ordered Al<sub>0.5</sub>Sc<sub>0.5</sub>N [C2/m]; DFT (PBE); computed minimum direct band gap 1.700 eV
NaYS<sub>2</sub> (sodium yttrium sulfide) [R-3m]; DFT (PBEsol); arithmetic mean of the Voigt and Reuss shear moduli 31.97 GPa; modulus of elasticity (Hill average) 78.76 GPa; C<sub>11</sub> 111.5 GPa; C<sub>12</sub> 29.22 GPa; C<sub>13</sub> 25.54 GPa
CsReBr<sub>4</sub> [P4/mmm]; DFT (r2SCAN); D<sub>calc</sub> 3.92 g/cc; formation energy ΔE<sub>cp</sub> relative to the most competing phases 78 meV per atom; E<sub>coh</sub> 3.25 eV/atom; vs expt.: CsReBr4 (Pbca): density 5.11 g/cm³ (single crystal, X-ray density, X-ray diffraction)
LiMgPd2Sb2 [I-42d]; DFT (r2SCAN); D<sub>calc</sub> 6.68 g/cc; formation energy ΔE<sub>cp</sub> relative to the most competing phases 24 meV per atom; E<sub>coh</sub> 3.38 eV/atom; DOS at E<sub>F</sub> 0.44 per eV per atom
CrF<sub>2</sub> (chromium difluoride) [P4<sub>2</sub>/mnm]; DFT (r2SCAN); maximum on-site magnetic moment 3.14 μ_B; saturation magnetisation μ_0M_s 1.12 T; energetic preference for ferromagnetism over the lowest-lying alternative ordering 2 meV per magnetic atom; vs expt.: CrF2 (distorted rutile, P21/c): ordered moment 3.96 μB (for Cr)
K<sub>2</sub>Te (potassium telluride) [Fm-3m], biaxial ε<sub>∥</sub> = -1%, (001) plane; DFT (r2SCAN); mean atomic volume 45.2 A^3/atom; vs expt.: unstrained K2Te (Fm-3m): volume 46.50 Å³/atom (diffraction)
LiMn2F6 [P21/c]; DFT (r2SCAN); maximum on-site magnetic moment 3.76 μ_B; saturation magnetisation μ_0M_s 1.02 T; abs(P(E<sub>F</sub>)) 100 %; energetic preference for ferromagnetism over the lowest-lying alternative ordering 5 meV per magnetic atom
Rb<sub>2</sub>O<sub>2</sub> (rubidium peroxide) [P6<sub>2</sub>], start: HSE06; G₀W₀@HSE06; minimum direct G0W0 band gap (HSE06 starting point) 3.63 eV; smallest vertical gap relative to the band gap E<sub>g</sub>, both from HSE06-based G₀W₀ 0.02 eV
CsVWO<sub>6</sub> [P1]; DFT (r2SCAN); ΔH<sub>f</sub> -2.47 eV/atom
α-AlF3 [R-3c]; DFT (r2SCAN); computed minimum direct band gap 8.789 eV; vs expt.: band gap 11.0 eV (approximate value)
Th<sub>2</sub>N<sub>2</sub>Se [P-3m1]; r2SCAN+rVV10; mean atomic volume 20.1 A^3/atom
ordered Hf<sub>0.5</sub>Zr<sub>0.5</sub>N [R-3m], compare: structure; LDA against the same structure; total energy in the local density approximation minus that of the lower structure in the attempt's report 25 meV per atom
NiCuZn2 [Pmmm]; PET-OMat-S (machine-learned potential); ΔH<sub>f</sub> -0.17 eV/atom
Tl<sub>2</sub>PdCl<sub>4</sub> [P4/mmm], start: r²SCAN; GW (G₀W₀@r2SCAN); computed E<sub>gap</sub> 2.80 eV
SrHgGeSe<sub>4</sub> [Ama2], temperature: 300; Boltzmann equation in PET-MAD, on a structure that the potential relaxed and DFT didn't; average lattice thermal conductivity at 300 K from the Boltzmann transport equation with a machine-learned potential 0.55 W/mK; κ<sub>ph</sub> at 300 K along the most thermally conductive direction, from the BTE using a machine learning potential (MLP) 0.63 W/mK; lowest principal lattice thermal conductivity (LTC) at 300 K from a phonon BTE calculation with a machine learning potential (MLP) 0.48 W/mK; highest-to-lowest directional ratio of lattice thermal conductivity κ<sub>l</sub> at 300 K obtained by solving the BTE with a machine learning potential (MLP) 1.30; directionally averaged lattice thermal conductivity κ<sub>L</sub> of the isotopically pure crystal at 300 K from the phonon BTE with an ML potential 0.55 W/mK; average phonon broadening relative to mode frequency at 300 K from the BTE with a machine-learning force field 6.0 %
RbPbBr3 [Cmcm]; r2SCAN+rVV10; D<sub>calc</sub> 4.98 g/cc; E<sub>coh</sub> 3.11 eV/atom